First-principles data

MgPt2SnSr (I-4m2) was studied in optB88-vdW, where its volume equals 22.6 Å³/atom.
Within HSE06 + spin-orbit coupling, AlCuGeSe4 (I-4) is found to have a undoped conductivity over relaxation time (900 K) of 4.8e-05 ×10¹⁸ per Ω m s.
a stack with a mixed oxide of aluminum (50%) and sodium (50%) between amorphous SiO2 and amorphous HfO2 was studied in DFT-r2SCAN (remark: a learned potential made the glass), where its threshold shift equals -0.811 V, its added thickness equals 1.76 Å and its energy per cation from its crystalline oxide equals -0.556 eV.
Electrons in Ba5Sn3 (I4/mcm) was studied in HSE06 + spin-orbit coupling, where its Seebeck coefficient at 600 K (doping 1e+18 per cm³) equals 41 μV/K, its Seebeck coefficient at 600 K (doping 1e+19 per cm³) equals 38 μV/K and its Seebeck coefficient at 600 K (doping 1e+21 per cm³) equals -61 μV/K.
La4Ni3O10 (La4310) (I4/mmm) was studied in r2SCAN+U, where its log moment slope with log volume equals 0.68 and its hydrostatic bulk modulus equals 177 GPa. Experiment gives La4Ni3O10 (monoclinic trilayer Ruddlesden-Popper, P21/c) a bulk modulus of 188 GPa (powder, 300 K, high-pressure synchrotron XRD).
Within a dielectric-dependent hybrid + spin-orbit coupling, the interface of β-Al1.5In0.25Ga0.25O3 with β-Ga0.5Al1.5O3 on a (−201) β-Ga0.5Al1.5O3 substrate (remark: this method failed a lab check: barrier for holes) is found to have a hole barrier from the first layer into the second of 0.316 eV.
face-centered cubic Al(111) on tetragonal CdAs2(110) was studied in r2SCAN+rVV10 with HSE06 band edges (remark: this method failed a lab check: a barrier's change between two metals on one substrate), where its electron barrier equals 0.165 eV and its hole barrier equals 0.745 eV.
The F_{I} defect in SiS2-type beryllium iodide (in equilibrium with the host's decomposition products) was studied in r2SCAN+rVV10 with HSE06 band edges, where its formation energy with Fermi level in mid gap equals 0.59 eV.
C4H21NO6 (P2_1/m) was studied in r2SCAN+rVV10, where its nearest neighbours (H–O) equals 0.98 Å, its nearest neighbours (H–N) equals 1.02 Å and its nearest neighbours (C–H) equals 1.09 Å.
Within DFT-r2SCAN, CsOsC3O3Cl3 (P21/c) is found to have an elastic constant (C11) of 12.8 GPa, an elastic constant (C12) of 4.6 GPa, an elastic constant (C13) of 5.0 GPa, an elastic constant (C22) of 9.2 GPa, an elastic constant (C23) of 6.4 GPa and an elastic constant (C33) of 16.4 GPa.
Cl6Cs2NaU (Fm-3m) was studied in r2SCAN+U, where its distance to the next valence band of its spin equals 0.00 eV.
Within r2SCAN+rVV10, MgZrTe3 (P21/m) is found to have a density of 5.65 g/cm³, an energy above competing phases of 18 meV/atom, a cohesive energy of 4.09 eV/atom and a states at Fermi level of 0.09 per eV per atom.
Rb4TlO3 (Cc) was studied in r2SCAN+rVV10, where its energy above hull equals 84 meV/atom, its cohesive energy equals 2.90 eV/atom, its density equals 4.94 g/cm³ and its formation energy with spin-orbit coupling equals -1.122 eV/atom.
CaOSrTe (P4/nmm) was studied in DFT-r2SCAN, where its field gradient Vzz (Sr) equals -5.12 ×10²¹ V/m², its field gradient's asymmetry (Sr) equals 0.00, its quadrupole coupling size (Sr) equals 37.8 MHz, its highest NQR line (Sr) equals 6.29 MHz, its field gradient Vzz (Ca) equals 5.84 ×10²¹ V/m² and its field gradient's asymmetry (Ca) equals 0.00.
HfOsSi (P-62m) was studied in DFT-r2SCAN, where its reflectance (450 nm) equals 51 %, its reflectance (550 nm) equals 45 %, its reflectance (633 nm) equals 39 % and its reflectance (650 nm) equals 40 %.
Within r2SCAN+U, RbTl2V3F12 (R-3m) is found to have a site moments (V) of 1.51 μB.
Within DFT-r2SCAN, RhSn (P6/mmm) is found to have an energy of formation of -0.47 eV/atom.
Within DFT-r2SCAN, NbC (niobium carbide) (P-6m2) (+1.6% axial strain in the [0001] direction) is found to have a volume of 11.7 Å³/atom. When unstrained NbC (Fm-3m) is measured, the volume is 11.16 Å³/atom (diffraction).
amorphous In–Ge–Sb–Te (15 at.% In, 23 at.% Ge, 24 at.% Sb and 38 at.% Te) was studied in r2SCAN+rVV10 (remark: a learned potential made the glass; this method failed its lab check; its conductivities tend to be low), where its Allen-Feldman thermal conductivity (600 K) equals 0.164 W/(m K).
Pd5SiSn (P4/mmm) was studied in DFT (LDA), where its density of states within about 0.2 eV of the Fermi level equals 0.136 states/eV per atom.
Within r2SCAN+D3, perovskite KCuF3 (I4/mcm) (remark: in its own antiferromagnetic order) is found to have a net moment of 0.00 μB/atom.
Cl6CsPuTl (Cc) was studied in r2SCAN+U, where its electrons per atom (filled shells, Cs 5p) equals 6.0, its band centre from the valence band top (filled shells, Cs 5p) equals -6.13 eV, its electrons per atom (filled shells, Tl 6s) equals 1.9, its band centre from the valence band top (filled shells, Tl 6s) equals -2.87 eV, its electrons per atom (filled shells, Tl 6p) equals 0.6 and its electrons per atom (filled shells, Pu 6d) equals 2.3.
Ti4AuZn (P4/mmm) was studied in PET-OMat-S (machine-learned potential), where its lowest optical phonon at the zone centre (negative if imaginary) equals 78.64 cm⁻¹.
InNi4Sc (F-43m) was studied in DFT-r2SCAN, where its density equals 8.21 g/cm³, its energy above competing phases equals -54 meV/atom, its cohesive energy equals 4.57 eV/atom and its states at Fermi level equals 0.74 per eV per atom.